First-principles data

## AgRhTeO6 (P-31c, No. 163)
DFT-r2SCAN results
energy above the convex hull: 40 meV/atom
E_coh: 3.83 eV atom⁻¹
density of states at the Fermi level: 0.48 per eV per atom
Sommerfeld parameter γ from the bare DOS at E_F: 10.17 mJ/(mol K²)
ρ: 6.50 g/cm³
formation energy E_f calculated with spin–orbit coupling (SOC): -0.755 eV atom⁻¹

## PtSb (P21/m, No. 11)
DFT-r2SCAN results
energy above the convex hull: 82 meV/atom
E_coh: 4.47 eV atom⁻¹
density of states at the Fermi level: 0.43 per eV per atom
Sommerfeld parameter γ from the bare DOS at E_F: 2.02 mJ/(mol K²)
ρ: 13.15 g/cm³
formation energy E_f calculated with spin–orbit coupling (SOC): -0.319 eV atom⁻¹
experimental value: PtSb (P63/mmc): formation enthalpy = -105 kJ/mol (298.15 K, direct synthesis calorimetry)

## Hf3CoPd2Zn3 (P-62m, No. 189)
DFT-r2SCAN results
energy above the convex hull: 77 meV/atom
E_coh: 4.47 eV atom⁻¹
density of states at the Fermi level: 0.30 per eV per atom
Sommerfeld parameter γ from the bare DOS at E_F: 6.39 mJ/(mol K²)
ρ: 11.34 g/cm³
formation energy E_f calculated with spin–orbit coupling (SOC): -0.423 eV atom⁻¹

## Sc6Ge2AsTe3 (C2/m, No. 12)
DFT-r2SCAN results
energy above the convex hull: 12 meV/atom
E_coh: 4.77 eV atom⁻¹
density of states at the Fermi level: 0.24 per eV per atom
Sommerfeld parameter γ from the bare DOS at E_F: 6.7 mJ/(mol K²)
ρ: 5.20 g/cm³
formation energy E_f calculated with spin–orbit coupling (SOC): -1.302 eV atom⁻¹

## Ag2ZnGaS4 (I-4)
DFT-r2SCAN results
energy above the convex hull: 68 meV/atom
E_coh: 3.25 eV atom⁻¹
density of states at the Fermi level: 0.70 per eV per atom
Sommerfeld parameter γ from the bare DOS at E_F: 13.20 mJ/(mol K²)
ρ: 4.67 g/cm³

## SrAu3Ge (I4mm, No. 107)
DFT-r2SCAN results
energy above the convex hull: 19 meV/atom
E_coh: 3.72 eV atom⁻¹
density of states at the Fermi level: 0.39 per eV per atom
Sommerfeld parameter γ from the bare DOS at E_F: 4.65 mJ/(mol K²)
ρ: 11.2 g/cm³
formation energy E_f calculated with spin–orbit coupling (SOC): -0.538 eV atom⁻¹

## ScZrIn2 (Cmmm)
DFT-r2SCAN results
energy above the convex hull: 10 meV/atom
E_coh: 4.11 eV atom⁻¹
density of states at the Fermi level: 0.50 per eV per atom
Sommerfeld parameter γ from the bare DOS at E_F: 4.68 mJ/(mol K²)
ρ: 6.87 g/cm³

## CaPdAu5 (I-4m2, No. 119)
DFT-r2SCAN results
energy above the convex hull: 0.0 meV/atom
E_coh: 3.76 eV atom⁻¹
density of states at the Fermi level: 0.30 per eV per atom
Sommerfeld parameter γ from the bare DOS at E_F: 4.90 mJ/(mol K²)
ρ: 14.11 g/cm³
formation energy E_f calculated with spin–orbit coupling (SOC): -0.430 eV atom⁻¹

## CrSnSe2 (P21/m, No. 11)
r2SCAN+rVV10 results
energy above the convex hull: 75 meV/atom
E_coh: 3.72 eV atom⁻¹
density of states at the Fermi level: 0.33 per eV per atom
Sommerfeld parameter γ from the bare DOS at E_F: 3.12 mJ/(mol K²)
ρ: 5.85 g/cm³
formation energy E_f calculated with spin–orbit coupling (SOC): -0.564 eV atom⁻¹

## SrAu2SnGe (P4/nmm)
DFT-r2SCAN results
energy above the convex hull: 0.0 meV/atom
E_coh: 3.71 eV atom⁻¹
density of states at the Fermi level: 0.34 per eV per atom
Sommerfeld parameter γ from the bare DOS at E_F: 4.05 mJ/(mol K²)
ρ: 9.64 g/cm³
formation energy E_f calculated with spin–orbit coupling (SOC): -0.568 eV atom⁻¹

## Ba2Pt3AgGa4 (P-4m2, No. 115)
DFT-r2SCAN results
energy above the convex hull: 39 meV/atom
E_coh: 4.27 eV atom⁻¹
density of states at the Fermi level: 0.55 per eV per atom
Sommerfeld parameter γ from the bare DOS at E_F: 13.0 mJ/(mol K²)
ρ: 9.64 g/cm³
formation energy E_f calculated with spin–orbit coupling (SOC): -0.721 eV atom⁻¹

## GdIrH3 (Cmcm)
DFT-r2SCAN results
energy above the convex hull: 0.0 meV/atom
E_coh: 4.31 eV atom⁻¹
density of states at the Fermi level: 0.08 per eV per atom
Sommerfeld parameter γ from the bare DOS at E_F: 0.95 mJ/(mol K²)
ρ: 11.26 g/cm³
formation energy E_f calculated with spin–orbit coupling (SOC): -0.677 eV atom⁻¹

## Sc3Ni8Al (R3m, No. 160)
DFT-r2SCAN results
energy above the convex hull: 18 meV/atom
E_coh: 4.88 eV atom⁻¹
density of states at the Fermi level: 0.81 per eV per atom
Sommerfeld parameter γ from the bare DOS at E_F: 23.0 mJ/(mol K²)
ρ: 6.73 g/cm³

## Ti3Nb2Ge3 (P63/mcm, No. 193)
DFT-r2SCAN results
energy above the convex hull: 47 meV/atom
E_coh: 5.46 eV atom⁻¹
density of states at the Fermi level: 0.65 per eV per atom
Sommerfeld parameter γ from the bare DOS at E_F: 12.32 mJ/(mol K²)
ρ: 6.78 g/cm³

## Sc4Ti2C3S3 (C2/c)
DFT-r2SCAN results
energy above the convex hull: 92 meV/atom
E_coh: 6.25 eV atom⁻¹
density of states at the Fermi level: 0.33 per eV per atom
Sommerfeld parameter γ from the bare DOS at E_F: 9.2 mJ/(mol K²)
ρ: 3.95 g/cm³

## La2CoRhO6 (C2/m)
r2SCAN+U results
energy above the convex hull: 10 meV/atom
density of states at the Fermi level: 0.07 per eV per atom
Sommerfeld parameter γ from the bare DOS at E_F: 1.8 mJ/(mol K²)
ρ: 7.21 g/cm³